First-principles data

Formula; Symmetry; Case; Theory; Remark; Result; expt.
Mg2CdTe3; Cc; interstitial H; DD-RSH-CAM; -; "(-1/+1) level relative to the valence band maximum 1.66 eV; (-1/+1) level's depth below the conduction band minimum 1.64 eV"; -
La6Ir3Au2; C2/m; (001) surface, ending in half a plane of Au over 3 La; r2SCAN meta-GGA; -; E_vac − EF 3.31 eV; -
Ru2IrRhCo; C2/c; -; r2SCAN meta-GGA; -; magnetization M 0.33 μ_B/atom; -
monoclinic Cs2UO2Cl4; C2/m; electrons as charge carriers; HSE06 with spin–orbit coupling; The electrons are so heavy that they may hop rather than move in bands, which the calculation assumes; "Seebeck coefficient at 600 K and a carrier concentration of 1e+18 cm⁻³ -774 μV K⁻¹; Seebeck coefficient at 600 K and a carrier concentration of 1e+19 cm⁻³ -576 μV K⁻¹; Seebeck coefficient at 600 K and a carrier concentration of 1e+20 cm⁻³ -376 μV K⁻¹; Seebeck coefficient at 600 K and a carrier concentration of 1e+21 cm⁻³ -169 μV K⁻¹"; -
orthorhombic cesium cobalt oxide (Cs2CoO3); Cmce; T/K = 300; r²SCAN+U; -; "frequency below which phonons contribute 50% of κL in 100 nm grains 38 cm-1; frequency below which phonons contribute 90% of κL in 100 nm grains 263 cm-1"; -
Ca2La4CoNi3; Cm; -; MACE-MPA-0 (machine-learned potential); -; bulk modulus B 37 GPa; -
hexagonal terbium palladium antimonide (TbPdSb); P6_3/mmc; -; r2SCAN meta-GGA; -; "elastic stiffness constant C11 173 GPa; elastic stiffness constant C12 120 GPa; elastic stiffness constant C13 57.3 GPa; elastic stiffness constant C33 105 GPa; elastic stiffness constant C44 34.2 GPa"; -
orthorhombic Fe3Ni3Pd2 intermetallic; Pmmm; -; r2SCAN meta-GGA; -; magnetization M 1.53 μ_B/atom; -
film of CuTe(001) on Ga(111); -; -; r²SCAN+rVV10; -; "interface separation energy 0.647 J/m²; shortest interatomic distance across the interface 2.74 angstrom; ΔΦ (CuTe relative to Ga) 0.411 eV"; -
cubic TiAl7 intermetallic; Fm-3m; +2% (001) biaxial strain; WC; -; "density of states within about 0.2 eV of the Fermi energy 0.651 states/eV per atom; energy relative to the unstrained structure 5.601 meV atom⁻¹; ⟨σ∥⟩ (tension positive) 2.600 GPa"; -
orthorhombic lanthanum aluminum oxide (La3AlO); Cmcm; -; r²SCAN+rVV10; -; "avg. Bader charge (La) 1.00 e; avg. Bader charge (Al) -1.55 e; avg. Bader charge (O) -1.45 e"; -
Li2LaSbSe4; Imma; -; r²SCAN+rVV10; -; "Se 4p electron count per atom (filled states) 4.8; Se 4p-band center vs. VBM (occupied states) -2.27 eV"; -
tetragonal scandium iron ruthenium silicide (Sc2FeRu5Si2); P4/mbm; 99Ru Mössbauer resonance; r2SCAN meta-GGA; -; mean IS (vs. metallic Ru) -0.28 mm/s; -
tetragonal SrAg6Al2 intermetallic; P4/mmm; -; r2SCAN meta-GGA; -; product of resistivity and electron mean free path along the least favourable axis 18.9 ×10⁻¹⁶ Ω m²; -
C8H8Ag2N6O7S; Cc; -; r²SCAN+rVV10; -; E_f -0.15 eV atom⁻¹; -
trigonal cesium sodium nickel bromide (Cs2NaNiBr6); P-3m1; -; r²SCAN+U+rVV10; -; density of states at the Fermi level 0.24 per eV per atom; -
rhombohedral FrICl6; R-3m; -; r²SCAN+rVV10; -; "principal EFG component Vzz at the Fr site -7.60 ×10²¹ V/m²; asymmetry parameter η of the Fr EFG tensor 0.00; principal EFG component Vzz at the I site 1.46 ×10²¹ V/m²; asymmetry parameter η of the I EFG tensor 0.00; modulus of the iodine nuclear quadrupole coupling e²Qq/h 24.4 MHz; highest-frequency I NQR line 7.31 MHz"; -
tetragonal MgAg6Al intermetallic; P4/mmm; -; GAM; -; computed bandgap 0.00 eV; -
orthorhombic C14H12Ag2N8S2; Aea2; hole trapped by its own lattice distortion; r²SCAN+rVV10; no self-trapped carrier was found; energy gain upon self-trapping 0.00 eV; -
IrZn; C2/m; -; r2SCAN meta-GGA; -; "unscreened intraband plasma energy 4.78 eV; lowest unscreened intraband plasma energy over electric-field directions 3.23 eV; lowest plasmon frequency 14.51 eV; solar absorptance αs (opaque) 41 %; T_lum (film thickness 10 nm) 16 %; spectral width of the indefinite-permittivity range 0.00 eV"; -
hexagonal Mg6YAg4 intermetallic; P-6m2; substitutional gold on the magnesium site (4-fold site), 1 of 18 replaced; SCAN; -; density of states within about 0.4 eV of the Fermi energy 0.394 states/eV per atom; -
half-Heusler LiAlSi; -; -; r2SCAN meta-GGA; -; E_f -0.25 eV atom⁻¹; -
PbZnHg2S4; I-42m; -; r2SCAN meta-GGA; -; E_f -0.45 eV atom⁻¹; -
rhombohedral Fe3Co2Al3 intermetallic; R3m; -; PBEsol+DMFT at 600 K with a fixed double counting, paramagnetic; -; "computed paramagnetic-phase band gap from dynamical mean-field theory 0.0 eV; largest single-axis instantaneous local moment from dynamical mean-field theory 2.63 Bohr magnetons; largest long-time local moment (z component, paramagnetic DMFT) 2.35 Bohr magnetons"; -
rhombohedral Ta3V8Ir intermetallic; R3m; -; r2SCAN meta-GGA; -; density of states at the Fermi level 0.70 per eV per atom; -
Ag3H2F; Immm; at 1.5 GPa; MACE-MPA-0 (machine-learned potential); -; lowest ω_opt(Γ) (< 0 if imaginary) -53.44 cm-1; -
tetragonal indium telluride (In2Te5); I4/m; -; r²SCAN+rVV10 shifted to the HSE06 gap; -; "computed absorption threshold measured from the band-gap energy 0.10 eV; direct-transition absorption onset at α = 10 × 10⁴ cm⁻¹ 2.04 eV; linear absorption coefficient (direct transitions, 589 nm) 11 per μm; ideal PCE at 0.5 μm absorber thickness (direct transitions only) 27.5 %"; -
C14 ZrAl2; P63/mmc; -; rVV10; -; E_f -0.54 eV atom⁻¹; formation enthalpy = -147 kJ/mol (298.15 K, value recommended from a review of earlier thermodynamic measurements)
Y3HfAl8; R3m; -; r2SCAN meta-GGA; metallic, and in good metals electrons carry most of the heat; "Pugh ratio (K/G) 1.22; vl 6.47 km s⁻¹; vt 4.05 km s⁻¹; average elastic wave velocity vm 4.46 km s⁻¹; θD 494 K; κph,min 1.1 W/(m·K)"; -
hexagonal Te2Se; P6_3mc; -; r²SCAN+rVV10; -; "energy above the convex hull 56 meV atom⁻¹; cohesive energy (E_coh) 2.53 eV atom⁻¹; mass density 6.07 g/cm3; ΔHf (incl. SOC) 0.046 eV atom⁻¹"; -
tetragonal Co2Cu intermetallic; I4/mcm; -; MS-PBEl; doubtful: it includes the strain energy of another functional's geometry; E_f 0.37 eV atom⁻¹; -
PbAtBr2; C2/m; -; r²SCAN+rVV10; -; "effective hole mass parallel to b 0.51 m0; hole effective mass mh* at 25° to the [101] axis 14 m0"; -